Simulation summary

Q: What does r2SCAN meta-GGA give for hexagonal Gd₃NiAlS₇ in P6₃?
A: The average second-order on-site IFC of Gd atoms is 119 N/m, the average second-order on-site IFC of Ni atoms is 88 N/m, the average second-order on-site IFC of Al atoms is 222 N/m and the average second-order on-site IFC of S atoms is 123 N/m.

Task: estimate the r2SCAN meta-GGA result for rhombohedral Ti₅Ta₂Si₂N₁₀ in R3̄m (treated as non-magnetic).
Answer: cell volume per atom 10.1 Å3/atom

Experimentally, CuTaO3 (R-3c) has a band gap of 2.23 eV (powder, diffuse reflectance).
Q: What does r2SCAN0 give for monoclinic CuTaO₃ in C2/m?
A: The calculated smallest direct band-gap energy Eg,dir is 3.99 eV, the mass density is 7.10 g/cm^3 and the decomposition energy (negative if stable) is 44 meV atom⁻¹.

Task: estimate the HSE06 + spin-orbit coupling result for hole carriers in orthorhombic BaIn in Cmcm.
Answer: peak relaxation-time-normalized power factor at room temperature 0.18 ×10¹⁰ W/(m K² s), peak relaxation-time-normalized power factor at 600 K 0.040 ×10¹⁰ W/(m K² s) and peak relaxation-time-normalized power factor at 900 K 0.0023 ×10¹⁰ W/(m K² s)

Task: estimate the r2SCAN+rVV10 result for P3121 Te(10-10) on I4/mcm TlInSe2(110).
Answer: interface separation energy 0.266 J/m2 and shortest nearest-neighbor distance across the interface 3.24 angstrom

Q: What does HSE06 hybrid DFT give for C on the Si site paired with a S substitutional on C (C(Si)–S(C)) in 4H-silicon carbide (remark: C_Si–S_C(+2) can rearrange into a lower defect; C_Si–S_C can rearrange into a lower defect)?
A: The E_bind for C(Si)× + S(C)•• → (C(Si)–S(C))•• (> 0 is attractive) is 0.82 eV.

Task: estimate the r2SCAN meta-GGA result for rhombohedral barium zirconium borate (BaZr(BO₃)₂) in R3̄.
Answer: ΔE_hull 0.0 meV atom⁻¹, cohesive energy Ec 6.89 eV per atom and mass density 4.37 g/cm^3

Q: What does r2SCAN meta-GGA give for PtAgAu2 in P4/mmm?
A: The DOS(EF) is 0.36 per eV per atom.

Task: estimate the r2SCAN meta-GGA result for the (100) surface of orthorhombic AgMgVO₄ in Pnma (O-terminated, with V, Ag and 3 O beneath).
Answer: perpendicular relaxation of the outermost oxygen atoms away from the slab's central plane -0.15 angstrom

Q: What does r2SCAN meta-GGA give for hexagonal CaPt₄In₆ in P6̄m2?
A: The DOS(EF) is 0.41 per eV per atom.

Task: estimate the r2SCAN meta-GGA result for CsNa(ClO4)2 in R-3m.
Answer: electron effective mass m* 0.59 m_e

Q: What does r2SCAN+U give for LTT La₂CoO₄?
A: The B0 is 131 GPa.

Q: What does r2SCAN meta-GGA give for the (010) surface of orthorhombic LaSn₂ in Cmmm (Sn-terminated, with La beneath)?
A: The perpendicular relaxation of the outermost tin atoms away from the slab's central plane is -0.80 angstrom.

Task: estimate the r2SCAN meta-GGA result for tetragonal BaIr₄In₂Sn₄ in I4̄2m.
Answer: ΔE_hull 0.0 meV atom⁻¹, cohesive energy Ec 4.87 eV per atom, mass density 10.93 g/cm^3 and formation energy per atom including spin-orbit coupling -0.448 eV per atom

Task: estimate the HSE06 hybrid DFT result for Be on Al's site next to Be on Al's site in wurtzite AlN in P63mc (remark: the host may rearrange around Be_Al–Be_Al(+1)).
Answer: E_bind for Fermi energy at the valence band edge (> 0 is attractive) 1.04 eV

Task: estimate the r2SCAN+rVV10 result for a Fm3̄m DyH₂ (111)/I4̄2d AgGaTe₂ (101) stack (remark: this method failed a lab check: work of separation).
Answer: interface separation energy 1.20 J/m2